Calculated properties

DFT-r2SCAN run on BaCa2Zr2O7 (space group Imm2) finished: average on-site force constant of Ba = 73 N/m, average on-site force constant of Ca = 200 N/m, average on-site force constant of Zr = 325 N/m, average on-site force constant of O = 159 N/m
DFT-HSE06 run on tetragonal YNbO4 (space group I41/a), +1.5% uniaxial strain along [001] finished: calculated minimum direct band gap = 5.665 eV; vs expt.: unstrained YNbO4 (monoclinic fergusonite, C2/c): band gap 4.55 eV (powder, UV-vis diffuse reflectance)
r2SCAN with HSE06 band edges run on Bi3SbO7 (space group P-1), O self-interstitial (O_{i}), in the growth that favours it most (remark: further charges may be stable) finished: E_form at the VBM (q = 0) = 2.64 eV, E_form at the VBM (q = -1) = 3.97 eV, E_form at the VBM (q = -2) = 4.93 eV
r2SCAN + spin-orbit coupling run on BaZrV2O8 (space group P-3m1), conduction electrons finished: Seebeck coefficient (1e+18 cm⁻³ doping, 300 K) = -582 μV K⁻¹, Seebeck coefficient (1e+19 cm⁻³ doping, 300 K) = -386 μV K⁻¹, Seebeck coefficient (1e+20 cm⁻³ doping, 300 K) = -205 μV K⁻¹, Seebeck coefficient (1e+21 cm⁻³ doping, 300 K) = -72 μV K⁻¹
r2SCAN+U run on magnesite (MgCO3) (space group R-3c) finished: K0 = 117 GPa; vs expt.: bulk modulus 111 GPa (calcite-type rhombohedral, single crystal, single-crystal XRD under pressure)
r2SCAN+U+rVV10 run on Co(H3PO4)2(H2PO4)2 (space group P-1) finished: first-order pressure coefficient of the electronic gap = -19.9 meV/GPa, calculated slope of Eg versus the natural logarithm of volume = 0.66 eV, calculated aV (lowest direct gap) = 0.70 eV, volume dependence of the magnetic moment, ∂ln m/∂ln V = -0.01, bulk modulus B = 33.4 GPa
DFT-r2SCAN run on orthorhombic Y2TiO5 (space group Pnma), at 600 K finished: lattice thermal conductivity = 4.2 W/mK, monoisotopic lattice thermal conductivity = 4.2 W/mK, lattice thermal conductivity at a grain size of 100 nm = 3.1 W/mK, lattice contribution to the thermal diffusivity = 1.4 mm²/s, isochoric heat capacity Cv = 2.87 MJ/(m³ K), Cv-weighted anharmonic phonon linewidth as % of frequency = 4.4
DFT-r2SCAN run on PmHg2Te (space group Cmcm) finished: Fermi-surface variation of the superconducting energy gap Δ calculated with r2SCAN = 34 %, ξ_clean (r²SCAN) = 217 nm, clean-limit London penetration depth (r2SCAN) = 66 nm, twice the first moment of the Eliashberg function α²F(ω) in r2SCAN = 42 meV², Allen-Dynes logarithmic average frequency ωln calculated with the r2SCAN functional = 5.4 meV
DFT-r2SCAN run on YbOsO3 (space group Cmcm) finished: reflectance dip wavelength = 510 nm, reflectance at the dip = 13 %
DFT-r2SCAN run on Li5Cu3Hf2Ti2O12 (space group C2) finished: calculated minimum direct band gap = 1.95 eV, calculated SOC-corrected band gap = 1.88 eV
DFT-r2SCAN run on Na2Zn(SeO4)2·2H2O (space group P-1), at 300 K finished: lattice thermal conductivity along the a axis within a single 100 nm grain = 1.8 W/mK, b-axis lattice thermal conductivity of a single 100 nm grain = 1.5 W/mK, c-axis κph within one 100 nm crystallite = 1.1 W/mK
r2SCAN+rVV10 run on BiInSe3 (space group R3m) finished: modulus of elasticity in shear = 14.8 GPa, Young's modulus = 38.9 GPa, Poisson's ratio σ = 0.31, mass density = 6.85 g/cm3, bulk modulus B = 30.7 GPa, AU = 0.93
DFT-PBEsol run on BiSb3Te6 (space group P2_1/m) (remark: doubtful: the gap is so narrow that the bands may be inverted) finished: electron band mass = 0.18 m_e
PBEsol+D3 run on Ga4TeSe3 (space group R3m) finished: hole eff. mass (directional harmonic avg.) = 0.289 m_e
r2SCAN+rVV10 run on LaAuSb2 (space group P4/nmm) finished: reflectance at a wavelength of 450 nm = 55 %, reflectance at a wavelength of 550 nm = 57 %, reflectance at a wavelength of 633 nm = 51 %, reflectance at a wavelength of 650 nm = 50 %
DFT-r2SCAN run on HfZr7 (space group Immm) finished: electric field gradient (EFG) Vzz at hafnium nuclei = 3.41 ×10²¹ V/m², Hf quadrupolar asymmetry parameter ηQ = 0.39, unsigned quadrupole coupling constant (QCC) of Hf = 278 MHz, position of the highest-frequency peak in the hafnium NQR spectrum = 58.7 MHz